DFT results

1. Ca1 Cd2 P2 (P-3m1, #164), lattice parameters set to CaZn2P2 values: HSE06@PBE calculated band gap E_g 1.8 eV
2. In1 La2 (P63/mmc, #194), +3% biaxial strain parallel to (0001): r²SCAN lattice constant a 5.807 Å, unit cell dimension c 7.040 Å, mass per unit volume 6.343 g/cm³, average distance from each atom to its closest neighbor 3.408 Å, distance from indium to the closest atom in its first coordination shell 3.352 Å, maximum distance from In to its first-shell neighbors 3.786 Å [lab value: unstrained In1 La2 (P63/mmc): a = 5.636, c = 7.065 Å (powder)]
3. Al1 C2 W1 (P-6m2, #187): PET-OMat-S (machine-learned potential) heat of formation 0.2 eV per atom
4. Bi1 Cl1 Sr1 (P4/nmm, #129): r2SCAN+rVV10 net magnetic moment μ 0.0 Bohr magnetons per atom
5. Ag1 La1 Te2 (P-3m1, #164): r²SCAN mass per unit volume 6.60 g/cm³, ΔE vs. competing phases 84 meV per atom, atomisation energy per atom 3.98 eV per atom
6. TiNbCN (Pmm2): GGA-PBEsol heat of formation -0.8 eV per atom
7. C2 W1 Y1(001) surface (Pnma, #62): r²SCAN γ_surf 1.8 J/m2
8. vacancy-ordered double perovskite Cs2TiI6: HSE calculated minimum direct band gap 1.83 eV
9. Be3 N9 Ti7 (R3m, #160): GGA-PBE net magnetic moment μ 0.0 Bohr magnetons per atom
10. rocksalt NaBr: GGA-PBEsol hole eff. mass (directional harmonic avg.) 0.955 m₀
11. H1 Ni5 (I4/m, #87): r²SCAN average volume per atom 9 Å³/atom
12. MoVS3Te (P3m1), neutral Te-on-S antisite (site 3 of 3), 24-atom cell, from the pure elements: PET-OMat-S (machine-learned potential) (remark: doubtful: it includes the strain energy of another functional's geometry) defect formation enthalpy ΔH_f 1.1 eV